crystal & space group & case & method & remark & result & lab value \\
\hline
Zr6O & P-31m & - & r²SCAN & - & phonon-limited resistivity at 300 K 54.0 μΩ cm & - \\
trigonal Ba₃Ta₂MoO₉ & P3̄m1, #164 & 300 K & r2SCAN+U & - & frequency below which heat is carried in 100 nm grains (50%) 105 cm-1; frequency below which heat is carried in 100 nm grains (90%) 319 cm-1 & - \\
orthorhombic VFe₂AlB₄ & Pmmm, #47 & - & r²SCAN & - & plasma frequency 2.72 eV; rms Fermi velocity 3.37 ×10⁵ m/s; resistivity times mean free path 24.4 ×10⁻¹⁶ Ω m²; lowest plasma frequency 0.90 eV; highest plasma frequency 3.45 eV; resistivity times mean free path along best axis 16.4 ×10⁻¹⁶ Ω m² & - \\
tetragonal MgCdO₂ & I4̄2d, #122 & under 12 GPa pressure & DFT-LDA & - & mean electronic relative permittivity 4.490; long-wavelength refractive index (mean over directions) 2.119; birefringence (extraordinary less ordinary index) 0.043 & - \\
Ni3In & P63/mmc & - & r²SCAN & - & states at the Fermi level 0.65 per eV per atom & - \\
tetragonal Sr₃AlHO₄ & I4/mcm, #140 & - & r²SCAN & - & hole Frohlich coupling 6.07; mean longitudinal polar phonon 55 meV & - \\
cubic CaY₇ & Fm3̄m, #225 & - & r²SCAN & - & elastic constant (C11) 53.5 GPa; elastic constant (C12) 27.7 GPa; elastic constant (C44) 35.8 GPa & - \\
orthorhombic AgC₄N₃ & Ima2, #46 & - & r²SCAN & - & powder d 1.07 pm/V; largest d with pump and harmonic polarised alike 1.50 pm/V; Miller ratio 0.079 pm/V & - \\
KCuTiSe3 & P21/m & - & HSE & - & computed band gap 0.72 eV & - \\
monoclinic Pt₂IrSe₆ & C2/m, #12 & - & r2SCAN+rVV10 & - & mean Bader basin volume (Pt) 17.6 Å³; mean Bader basin volume (Ir) 17.3 Å³; mean Bader basin volume (Se) 23.9 Å³ & - \\
baddeleyite-type HfO₂ & - & zirconium substitutional on hafnium complexed with a sulfur substitutional on oxygen & HSE & S_O–Zr_Hf(+6) has rearranged away from the named sites; S_O–Zr_Hf(+6) may not be converged; shallow levels aren't counted & highest stable charge 6 e & - \\
Pb4Zn2Se5Te & P-3m1 & - & GGA-PBEsol & without LO-TO splitting & top optical phonon 158 cm-1 & - \\
rhombohedral Al₈C₃N₄ & R3̄m, #166 & boron substitutional on carbon (6-fold site), site fraction 1/9 & r²SCAN & - & density of states within about 0.4 eV of the Fermi level 0.072 states/eV per atom & - \\
PbOsF6 & P-1 & - & r²SCAN & - & electron density of states mass 18 m_e; effective density of conduction states at 300 K 1.9e+21 per cm³; distance to the next conduction band of its spin 0.00 eV; hole mass 14 m_e; hole density of states mass 12 m_e; effective density of valence states at 300 K 1.1e+21 per cm³ & - \\
Ag3Mo3O9(AsO4) & P-1 & - & r²SCAN & - & mean Bader charge (Ag) 0.80 e; mean Bader charge (Mo) 2.79 e; mean Bader charge (As) 2.83 e; mean Bader charge (O) -1.05 e & - \\
Al₀.₁₂₅Ga₀.₈₇₅Sb/Al₀.₁₂₅Ga₀.₈₇₅As₀.₄₃₇₅Sb₀.₅₆₂₅ heterojunction grown on AlAs₀.₅Sb₀.₅(001) & - & - & HSE06 + SOC & - & electron barrier from the first layer into the second -0.297 eV; hole barrier from the first layer into the second 0.385 eV; computed first layer's gap 0.752 eV; computed second layer's gap 0.840 eV & - \\
hexagonal Nb₄CN₃ & P6̄m2, #187 & dilute Cu impurity & r²SCAN & - & heat of solution of Cu 2.43 eV; heat of solution of Cu at saturation 2.43 eV; change of volume by one atom of Cu -1.5 Å³; excess of the heat at saturation over that from the element 0.00 eV & - \\
monoclinic Ni₃Rh₄Ir & C2/m, #12 & - & r²SCAN & - & log moment slope with log volume 2.36; hydrostatic bulk modulus 250 GPa & - \\
rhombohedral GeIBr & R3̄m, #166 & - & HSE06+D3 & - & computed band gap 2.79 eV & - \\
monoclinic Ca₂Nb₂O₇ & C2/m, #12 & electrons in the conduction band & r2SCAN + SOC & - & Seebeck coefficient at 900 K (doping 1e+18 per cm³) -808 μV/K; Seebeck coefficient at 900 K (doping 1e+19 per cm³) -610 μV/K; Seebeck coefficient at 900 K (doping 1e+20 per cm³) -411 μV/K; Seebeck coefficient at 900 K (doping 1e+21 per cm³) -211 μV/K & - \\
orthorhombic Sc₅Au₂In₄ & Pbam, #55 & - & r²SCAN & - & states at Fermi level with spin-orbit coupling 0.54 per eV per atom & - \\
rhombohedral TiTa₂Ru₄Al & R3̄m, #166 & - & HSE & - & density of states within about 0.2 eV of the Fermi level 0.241 states/eV per atom & - \\
monoclinic RbVBr₆ & C2/m, #12 & - & PET-OMat-S (machine-learned potential) & - & energy of formation -1.07 eV/atom & - \\
In2HfO5 & - & (001) film, about 11 Å thick (on the ordered crystal's own axes) & vdW-DF & - & ionization energy 6.22 eV & - \\
monoclinic Cu₂AgGa₈ & C2/m, #12 & - & r²SCAN & - & states at the Fermi level 0.34 per eV per atom & - \\
SrGa₄(101)/MnBi(101̄0) & - & - & r2SCAN+rVV10 & - & work of separation 1.39 J/m²; shortest distance across 2.69 Å; contact potential -0.16 eV & - \\
tetragonal Sr₂InTaO₆ & I4/m, #87 & - & HSE & - & computed least direct gap 5.92 eV; computed band gap with spin-orbit coupling 5.90 eV; computed least direct gap with spin-orbit coupling 5.90 eV & Sr2InTaO6 (P21/c): band gap = 3.84 eV (powder, diffuse reflectance) \\
tetragonal Li₆Si₂O₇ & P4̄2₁m, #113 & - & r²SCAN & - & mean on site force constant (Li) 77 N/m; mean on site force constant (Si) 754 N/m; mean on site force constant (O) 296 N/m & - \\
Ag(100)/CrB(010), lattice match 2 & - & - & r2SCAN+rVV10 & - & work of separation 2.49 J/m²; shortest distance across 2.56 Å; contact potential 0.0598 eV & - \\
trigonal TiW₂CrN₄ & P3m1, #156 & ordered P3m1 structure with 14% unlike-atom pairs & RPA@PBEsol & doubtful: it includes the strain energy of another functional's geometry & energy relative to the P3m1 order with 9% unlike pairs -42.80 meV/atom & - \\
monoclinic C₅H₃AgO₃ & P2₁/c, #14 & - & r2SCAN+rVV10 shifted to the HSE06 gap & - & refractive index at long wavelengths 1.84; electronic permittivity 3.37; refractive index at 589 nm 1.88; birefringence at long wavelengths 0.209; birefringence at 589 nm 0.223; Abbe number 25 & - \\
Co4NiIn5 & P4/mmm & - & r²SCAN & - & mean Bader basin volume (Ni) 13.8 Å³; mean Bader basin volume (Co) 13.9 Å³; mean Bader basin volume (In) 16.5 Å³ & - \\